HSE06 gives CuSc2ZrO (space group P4/mmm) a calculated energy band gap of 0.00 eV.

PBE0 gives Al4In2P3As3 (space group P3m1) a calculated energy band gap of 2.10 eV.

HSE06 gives ZrO(SeO4) (space group C2/c) a calculated energy band gap of 4.50 eV.

HSEsol gives NaSCN (space group Pnma) a calculated energy band gap of 5.33 eV.

HSE06 predicts that TaNi2YO6 (space group R3) (at the lattice parameters of ScNi2TaO6) has a calculated energy band gap of 4.67 eV.

HSE06 predicts that ordered Rb0.5K0.5BiS2 (space group C2) has a calculated energy band gap of 2.25 eV.

HSE06 predicts that TaUBa2S6 (space group R-3m) has a calculated energy band gap of 0.00 eV.

HSE06 predicts that GeSi5C6 (space group P-4m2) (at the lattice parameters of SnSi5C6) has a calculated energy band gap of 2.23 eV.

HSE06 predicts that Nb2FeSe6 (space group C2/m) has a calculated energy band gap of 0.00 eV.

WC predicts that InAgScY (space group F-43m) has a calculated energy band gap of 0.00 eV.

HSE06 predicts that Co7Nb2 (space group C2/m) has a calculated energy band gap of 0.00 eV.

HSE06 gives BaSrCaMoO6 (space group F-43m) a calculated energy band gap of 3.44 eV.

r²SCAN gives La3CdO (space group Pm-3m) (+2% [110] uniaxial strain) a calculated energy band gap of 0.00 eV.

HSE06 predicts that the Al3ZnCo2 (101) surface (space group P4/mmm) (film thickness 5.5 Å) has a calculated energy band gap of 0.00 eV.

HSE06 predicts that TlHfSe2F (space group P21/m) has a calculated energy band gap of 1.83 eV.

r²SCAN predicts that Ti20KO8N16 (space group P-3m1) has a calculated energy band gap of 0.00 eV.

RS-DDH predicts that BiScPb2O6 (space group Fm-3m) (at the lattice parameters of Ba2ScBiO6) has a calculated energy band gap of 3.36 eV.

r2SCAN+U gives Bi2SrO4 (space group C2/m) a calculated energy band gap of 3.18 eV.

HSE06 gives CrAgTeO6 (space group Cc) a calculated energy band gap of 1.83 eV.

HSE06 predicts that the ordered GaAs0.5Sb0.5 (100) surface (space group Pmn2_1) (film thickness 4.2 Å) has a calculated energy band gap of 1.82 eV. When bulk GaAs0.5Sb0.5 (alloy, F-43m) is measured, the band gap is 0.81 eV.

HSE06 predicts that ZnYCl5 (space group C2/c) has a calculated energy band gap of 5.68 eV.

HSE06 gives ZnSiSbAs (space group Pc) (superlattice, 2/2 stacking) a calculated energy band gap of 1.34 eV.

PBEsol with ACBN0's U's predicts that Pb2KCl5 (space group P2_1/c) (structure from r2SCAN with the rVV10 vdW correction) (remark: it relaxed far from the starting structure) has a calculated energy band gap of 4.78 eV. Measurements on it find a band gap of 4.79 eV (monoclinic).

HSE12s predicts that the CaLi2I4 (110) surface (space group C2/m) (film thickness 8.6 Å) has a calculated energy band gap of 4.93 eV.

HSE06 predicts that SrP2 (space group P2_1/c) has a calculated energy band gap of 1.39 eV. As measured, it has a band gap of 1.3 eV (UV-vis spectroscopy).

r2SCAN+rVV10 gives CdBiSe2Cl (space group C2/m) a calculated energy band gap of 1.62 eV.

HSE06 gives C8H8N8S2Zn (space group P-1) a calculated energy band gap of 4.78 eV.

r²SCAN predicts that Ga3In3As2Sb4 (space group C222) (superlattice, 2/2 stacking) has a calculated energy band gap of 0.00 eV.

HSE06 predicts that VCr3Li4O8 (space group P2/m) has a calculated energy band gap of 3.12 eV.

r2SCANh gives orthorhombic-I ZrO2 ((001)-plane biaxial strain: +1.6%, cell clamped out of plane) a calculated energy band gap of 4.97 eV. Measurements on unstrained ZrO2 (phase not stated) find a band gap of 5.8 eV.

r²SCAN predicts that V2TiSi2 (space group P4/mbm) has a calculated energy band gap of 0.00 eV.

HSE06 gives LuCsGeSe3 (space group P2_1/m) a calculated energy band gap of 1.54 eV.